First-principles data

Formula, Space group, Case, experimental value, Method, Remark, Result
Ir4Sn3Ge, Pm, -, -, DFT-r2SCAN, -, "plasma frequency ωp 5.48 eV; root-mean-square Fermi velocity 7.78 ×10⁵ m/s; ρ0 × λ 13.3 ×10⁻¹⁶ Ω m²; ωp,min 4.04 eV; maximum plasma energy ħω_p 6.29 eV; ρ0λ along the best axis 10.4 ×10⁻¹⁶ Ω m²"
CdSnF6, R-3, Li on Cd's site, -, DFT-HSE06, further charges may be stable, ε(0/−) − Ev 0.76 eV; Ec − ε(0/−) 5.49 eV
ordered TiTe1.5Se0.5, Pm, -, -, r2SCAN+rVV10, -, Re(ε) at 633 nm 3.8; ε2 at 633 nm 7.4
MgTi2CoIr2Ga2, P-4m2, 193Ir Mössbauer spectrum, -, DFT-r2SCAN, -, mean isomer shift δ with respect to metallic iridium 0.79 mm/s
BaAg2TeSe4, I222, -, -, r2SCAN+rVV10, elastically unstable, elastic modulus c44 -14.8 GPa; elastic modulus c55 -2.9 GPa; elastic modulus c66 9.0 GPa
ordered YGa1.5Al0.5, Cm, -, -, DFT-r2SCAN, -, imaginary part of the dielectric constant due to interband transitions at 0.5 eV 55; imaginary part of the dielectric constant due to interband transitions at 0.75 eV 38; imaginary part of the dielectric constant due to interband transitions at 1 eV 29; imaginary part of the dielectric constant due to interband transitions at 1.25 eV 24; imaginary part of the dielectric constant due to interband transitions at 1.5 eV 22; imaginary part of the dielectric constant due to interband transitions at 2 eV 20
La3CoGa3Sn2, P-62m, -, -, DFT-r2SCAN, -, Bader partial charge averaged over La sites 1.35 e; Bader partial charge averaged over Co sites -0.62 e; Bader partial charge averaged over Ga sites -0.35 e; Bader partial charge averaged over Sn sites -1.18 e
ordered SnS0.5Te0.5, Pmc21, -, -, DFT-PBEsol, -, polycrystalline shear modulus in the Voigt-Reuss-Hill approximation 19.54 GPa; VRH-averaged elastic modulus E 48.92 GPa; Poisson's ratio (Voigt–Reuss–Hill average) 0.252; isotropic aggregate VP 3.156 km s⁻¹; transverse wave speed cT in a polycrystalline solid 1.819 km s⁻¹; ΘD (elastic) 198.2 K
CaMgSi, Pnma, -, band gap 0.26 eV (photoemission), GW (G0W0@HSE06), -, theoretical band gap Eg 0.53 eV
tantalum triselenide (001) (P21/m)/calcium stannate (0001) (R-3) junction, -, -, -, r2SCAN+rVV10, this method failed a lab check: work of separation, work of separation per unit area 0.372 J/m^2
brownmillerite Sr2In2O5, Ima2, holes, -, r2SCAN+SOC, -, maximum PF/τ at room temperature 7.6 ×10¹⁰ W/(m K² s); maximum PF/τ at 600 K 14 ×10¹⁰ W/(m K² s); maximum PF/τ at 900 K 20 ×10¹⁰ W/(m K² s)
Tl3YSc2Se6, C2/m, -, -, r2SCAN+rVV10, -, average atomic basin volume of thallium from Bader analysis 29.4 Å^3; average atomic basin volume of yttrium from Bader analysis 15.1 Å^3; average atomic basin volume of scandium from Bader analysis 11.0 Å^3; average atomic basin volume of selenium from Bader analysis 32.3 Å^3
V2CuAl5, P4/mmm, -, -, DFT-r2SCAN, -, crystal density 4.36 g/cm³; formation energy ΔEcp relative to the most competing phases 100 meV per atom; cohesive energy Ec 4.12 eV atom⁻¹; density of states at the Fermi energy 0.47 per eV per atom
Y6Zn5Al, Cmmm, -, -, DFT-r2SCAN, -, modulus of rigidity 39.9 GPa; Young's modulus (Y) 99.4 GPa; Poisson ratio 0.25; crystal density 5.38 g/cm³; B 65.3 GPa; universal elastic anisotropy (AU) 0.75
Sc2Bi, P4/nmm, -, -, r2SCAN+rVV10, -, crystal density 6.82 g/cm³; formation energy ΔEcp relative to the most competing phases -28 meV per atom; cohesive energy Ec 4.32 eV atom⁻¹; density of states at the Fermi energy 0.63 per eV per atom
Ca3BiP, Pnma, -, -, r2SCAN+SOC, "The undoped crystal's own electrons and holes change the coefficient by 10 μV/K or more up to 10¹⁸ per cm³ at 900 K, and the second set's often at heavier doping and lower temperature too. Those values hang on the gap, and on giving electrons and holes the same relaxation time. r2SCAN usually makes a gap too narrow", undoped conductivity σ along lattice vector a divided by scattering time τ at 600 K 7.3e-05 ×10¹⁸ per Ω m s; undoped conductivity σ along lattice vector a divided by scattering time τ at 900 K 0.0055 ×10¹⁸ per Ω m s; relaxation-time-normalized electrical conductivity of the undoped crystal parallel to the b axis at 600 K 5.7e-05 ×10¹⁸ per Ω m s; relaxation-time-normalized electrical conductivity of the undoped crystal parallel to the b axis at 900 K 0.0040 ×10¹⁸ per Ω m s; undoped electrical conductivity over relaxation time along the c axis at 600 K 5.3e-05 ×10¹⁸ per Ω m s; undoped electrical conductivity over relaxation time along the c axis at 900 K 0.0042 ×10¹⁸ per Ω m s
Sc2HfIr3Ge3, Amm2, -, -, DFT-r2SCAN, -, formation energy from the elements -0.99 eV atom⁻¹
tantalum nitride (100) (Fm-3m) on top of sodium iodide (100) (Fm-3m), -, -, -, r2SCAN+rVV10 with HSE06 band edges, this method failed a lab check: a barrier's change between two metals on one substrate, electron barrier height 0.592 eV; hole barrier height 3.88 eV
Ba3Pd8Bi, R3m, -, -, DFT-r2SCAN, -, C_abs/V of a small sphere in water (400–700 nm) 14 μm²/μm³; C_abs/V of a small sphere in water (700–1350 nm) 5.5 μm²/μm³
RbPt2Se3, R-3m, -, -, r2SCAN+SOC, -, Eg (r2SCAN+SOC) 0.99 eV
Rb2(OH)Br, P21/m, point defect Cl_O, -, r2SCAN+rVV10 with HSE06 band edges, -, "ZPL for capture of a valence-band hole (initial charge state 0) 3.32 eV; relaxation energy E_rel (hole capture, initial charge 0) 3.19 eV"
Sc2Pd9Sn, P4/mmm, -, -, DFT-r2SCAN, -, C_abs/V of a small sphere in water (400–700 nm) 11 μm²/μm³; C_abs/V of a small sphere in water (700–1350 nm) 4.4 μm²/μm³
Sc3Ni2In, P4/mmm, -, -, DFT-r2SCAN, -, formation energy from the elements -0.49 eV atom⁻¹
WMo2Ga8, C2/m, -, -, DFT-r2SCAN, -, absorptance averaged over the solar spectrum in the opaque limit 50 %; daylight transmission at 10 nm thickness 17 %; hyperbolic window width 0.00 eV; average interband dielectric loss factor ε″ over the 800–2500 nm band 11
C6H7BrClN, Pca21, -, -, r2SCAN+rVV10, -, energy above the ground-state hull 165 meV per atom; cohesive energy Ec 4.57 eV atom⁻¹; crystal density 1.89 g/cm³
AgAl4, R-3m, -, -, DFT-r2SCAN, -, critical strain at the ideal tensile strength 20 %; ideal tensile strength along the c axis 11.3 GPa
Rb2LiIrH6, P-3m1, -, -, DFT-r2SCAN, -, r2SCAN band gap before spin-orbit correction 3.78 eV
Cu6S3Se2Te, R3m, -, -, DFT-PBEsol, -, formation energy from the elements -0.14 eV atom⁻¹
Ti3AuN, Pm-3m, "biaxial ε∥ = +1%, (001) plane", -, HISS, -, half-trace of the in-plane stress tensor (compression negative) -0.122 GPa
NiSb2Se4, C2/m, -, -, r2SCAN+rVV10 shifted to the HSE06 gap, -, static refractive index n(0) 3.80; high-frequency relative permittivity 14.4; n at 589 nm 4.53; Δn(λ → ∞) 0.554; optical birefringence at 589 nm 0.807; absorption threshold for vertical transitions at α = 1 μm⁻¹ 1.44 eV
ordered BeSn0.5Si0.5P2, I-4, -, -, DFT-r2SCAN, -, "absolute ratio of negative- to positive-Grüneisen mode contributions to thermal expansion at room temperature, calculated with r²SCAN 4 %; fully quasi-harmonic mean linear thermal expansivity at room temperature computed with r2SCAN 5.0 ppm/°C; largest principal value of the r²SCAN thermal expansion tensor at room temperature 5.3 ppm/°C; minimum eigenvalue of the thermal expansion tensor at room temperature calculated with r2SCAN 4.8 ppm/°C; thermal expansion coefficient along the axis of lowest expansion at room temperature calculated with r2SCAN 4.8 ppm/°C"
TmPdGa2, Cmcm, -, -, DFT-r2SCAN, -, worst-axis ρ0λ 17.2 ×10⁻¹⁶ Ω m²